Calculations on K3Tm(PO4)2 [P2_1/m] with r2SCAN yield a dimensionless Fröhlich coupling strength for electrons of 3.25, a binding energy of the electron polaron of 168 meV, an electron polaron effective mass of 1.1 mₑ and an average ħω_LO of 49 meV.

Calculations on hole-type charge carriers in YSc(BO3)2 [R-3] with r²SCAN+SOC yield a maximum PF/τ at 300 K of 24 ×10¹⁰ W/(m K² s), a maximum PF/τ at 600 K of 38 ×10¹⁰ W/(m K² s) and a maximum PF/τ at 900 K of 42 ×10¹⁰ W/(m K² s).

Calculations on double perovskite NiMnSc2O6 with r²SCAN+U yield a stiffness coefficient c44 of 109 GPa, a stiffness coefficient c55 of 73.8 GPa, a stiffness coefficient c66 of 112 GPa, a stiffness coefficient c15 of -6.7 GPa, a stiffness coefficient c25 of -5.4 GPa and a stiffness coefficient c35 of 9.4 GPa.

With r²SCAN+rVV10, we obtain for KTl2Sb [Cmcm] a principal component of the electric field gradient at the antimony site of -18.1 ×10²¹ V/m², an electric field gradient asymmetry η at the antimony nucleus of 0.59, an unsigned quadrupole coupling constant (QCC) of Sb of 238 MHz and a Sb NQR frequency ν_NQR (highest line) of 67.4 MHz.

Calculations on Ba3Rh2O7 [I4/mmm] with r2SCAN yield a ħω_p (intraband, unscreened) of 2.91 eV, a lowest unscreened intraband plasma energy over electric-field directions of 0.12 eV, a total solar absorptance of an opaque surface of 69 %, a light transmittance τv of a 10 nm layer of 59 %, a width of the hyperbolic region of 0.35 eV and an interband ε2 averaged over 800–2500 nm of 3.7.

Calculations on Fr3RhF6 [Fm-3m] with r2SCAN yield a principal component of the electric field gradient at the rhodium site of 0.00 ×10²¹ V/m², a principal component of the electric field gradient at the fluorine site of 13.0 ×10²¹ V/m² and an electric field gradient asymmetry η at the fluorine nucleus of 0.00.

Calculations on Na2YReN4 [I2_12_12_1] with r²SCAN shifted to the HSE06 gap yield a static refractive index n(0) of 2.39, a clamped-ion dielectric permittivity ε(∞) of 5.71, an index of refraction at 589 nm of 2.56, a Δn (long-wavelength limit) of 0.159, an optical anisotropy Δn (589 nm) of 0.199 and a direct optical absorption onset E_onset at 1 μm⁻¹ of 2.57 eV.

Calculations on Ba4Cd2BiAs3 [Cm] with r2SCAN yield a density ρ of 5.782 g/cm^3, a mean NN distance of 3.003 Å, a cell parameter a of 17.64 Å, a lattice parameter b of 4.704 Å, a length of lattice vector c of 8.361 Å and a β (conventional cell) of 90.87 °.

Calculations on HfRhPtZn [I-4m2] with r2SCAN yield a Fermi-level DOS including spin-orbit effects of 0.26 per eV per atom and a spin-orbit-corrected cohesive energy E_coh of 5.41 eV atom⁻¹.

Calculations on Ag3(AsO4)2 [P1] with HSE06 yield a calculated electronic band gap of 1.7 eV.

With r2SCAN, we obtain for potassium dicyanamide [P2_1/c] an energy separation between the two highest valence bands of 0.00 eV.

Calculations on Ni2AgIn3 [Cmmm] with optB88-vdW yield an atomic volume of 19 Å^3/atom.

Calculations on TlNpNbO6 [P-31c] with r2SCAN yield a formation energy from the elements of -2.6 eV atom⁻¹.

With TASK, we obtain for SrHOI [C2/m] (remark: doubtful) a mh* (harmonic average over directions) of 1.440 mₑ.

Calculations on SrMg2Au2Zn2 [R-3m] with r2SCAN yield an unsigned quadrupole coupling constant (QCC) of Mg of 1.59 MHz, a Mg NQR frequency ν_NQR (highest line) of 0.477 MHz, a principal component of the electric field gradient at the zinc site of 9.81 ×10²¹ V/m², an electric field gradient asymmetry η at the zinc nucleus of 0.00, an unsigned quadrupole coupling constant (QCC) of Zn of 28.9 MHz and a Zn NQR frequency ν_NQR (highest line) of 8.68 MHz.

With HSE06, we obtain for Mn2ZrF8·6H2O [C2/c] a largest magnitude of the magnetisation integrated over one Mn-centred atomic sphere of 4.26 Bohr magnetons.

With PBEsol, we obtain for the (100) surface of MoSi2-type Au2Al [I4/mmm] (8.3 Å film) a work function φ of 4.6 eV.

With HSE06, we obtain for Zr on Y's site next to interstitial H in cubic Y2O3 [Ia-3] a total magnetic moment in charge state +2 of 0 Bohr magnetons, a total magnetic moment in charge state 0 of 0 Bohr magnetons, a total magnetic moment in charge state -1 of 1 Bohr magnetons and a total magnetic moment in charge state -2 of 0 Bohr magnetons.

With r²SCAN+rVV10, we obtain for amorphous C:H (22 at.% H, density 1.914 g/cm³) (remark: a learned potential made the glass; this method failed its lab check; its conductivities tend to be low) a diffuson thermal conductivity (Allen-Feldman) at 300 K of 1.35 W/(m·K) and a thermal diffusivity κ/(ρc) at 300 K of 0.803 mm²/s.

Calculations on Na2CdPuSe4 [P2/m] with r²SCAN+rVV10 yield a me* of 8.10 mₑ.

With HSE06, we obtain for the boron–sodium complex (B_Si–Na_i) in α-quartz silica [P3_221] a transition level ε(1+/0) measured from the VBM of 1.04 eV and a transition level ε(1+/0) measured down from the CBM of 6.75 eV.

With r2SCAN, we obtain for B11 TiAg a percent expansion of the a axis for 1% volume expansion of 0.32 and a percentage lattice strain Δc/c at 1% volume dilatation of 0.35.

Calculations on C12H30CdI10N6O6 [P-1] with r²SCAN+rVV10 yield a distance to the convex hull of 126 meV/atom, an atomization energy per atom of 3.88 eV atom⁻¹, a density ρ of 3.06 g/cm^3 and an energy of formation including the spin-orbit interaction of -0.427 eV atom⁻¹.

With r²SCAN with HSE06 band edges, we obtain for Sm on Sr's site in Sr3Ga2O6 [I4/mmm] (site 2a at 0 0 0, in the growth that favours it most) a defect formation energy of the +1 charge state for EF at the valence band edge of -2.69 eV and a defect formation energy of the 0 charge state for EF at the valence band edge of 0.14 eV.

With r2SCAN, we obtain for CdRhNpO6 [P-31c] a magnitude of the Rh spin magnetic moment with spin-orbit coupling of 0.41 Bohr magnetons and a magnitude of the Np spin magnetic moment with spin-orbit coupling of 0.98 Bohr magnetons.

With HSE06, we obtain for an indium substitutional on aluminum in amorphous Al2HfO5 (mean over sites) (remark: this method failed its lab check; a learned potential made the glass) a transition level ε(0/1−) measured from the VBM of 5.04 eV, a transition level ε(0/1−) measured down from the CBM of 0.69 eV, a transition level ε(1−/2−) measured from the VBM of 3.99 eV, a transition level ε(1−/2−) measured down from the CBM of 1.74 eV, a transition level ε(0/2−) measured from the VBM of 4.51 eV and a transition level ε(0/2−) measured down from the CBM of 1.22 eV.

With r²SCAN+D4, we obtain for SbTe2 [P-3m1] a largest principal plasma frequency of 4.57 eV, a product of bulk resistivity and electron mean free path of 16.0 10⁻¹⁶ Ω m², a resistivity–mean free path product along the most favorable axis of 15.1 10⁻¹⁶ Ω m² and a ρ0λ along the worst transport axis of 16.5 10⁻¹⁶ Ω m².

With r2SCAN, we obtain for Ge9Sb2 [Pmma] an atomic volume of 26 Å^3/atom.

Calculations on CsBaTmCl6 [P-31c] with r²SCAN+rVV10 yield an ab-plane hole mass of 18 mₑ and a hole mass parallel to the c-axis of 9.3 mₑ.

Calculations on Sr4F9 [I4/mmm] with r2SCAN yield a me* of 8.10 mₑ.

Calculations on ScOsH5 [Cmcm] with r2SCAN yield an atomic volume of 8 Å^3/atom.

With SG4, we obtain for 9R-zinc sulphide a lowest zone-center optical phonon frequency (negative if imaginary) of 57.07 cm⁻¹, an average ε∞ of 5.981, a directionally averaged long-wavelength refractive index of 2.446 and a birefringence (ne − no) of 0.016. Experiment gives ZnS (F-43m) an electronic permittivity of 5.13. Experiment gives ZnS (phase not stated) a refractive index of 2.4 (at 532 nm). Experiment gives ZnS (wurtzite, P63mc) a size of the birefringence of 0.004 (single crystal, at 1400 nm).